{"formula": "chalcopyrite AgGaSe2", "case": "under 3 GPa pressure", "xc": "B3PW91", "calculated direct band gap [eV]": 1.764, "experiment": "AgGaSe2 (I-42d) at ambient pressure: band gap = 1.77 eV (optical transmission edge)"}
{"formula": "Cu6La5", "sg": "No. 65", "xc": "r²SCAN+DMFT at 600 K with a fixed double counting, paramagnetic", "energy gap from paramagnetic DMFT [eV]": 0.0, "m*/m_band (DMFT)": 1.00, "Sommerfeld coefficient γ per formula unit from DMFT [mJ/(mol K²)]": 25.0, "maximum root-mean-square z component of the instantaneous local moment in DMFT [μB]": 0.37, "maximum single-axis long-lived local moment of the paramagnetic phase from DMFT [μB]": 0.01}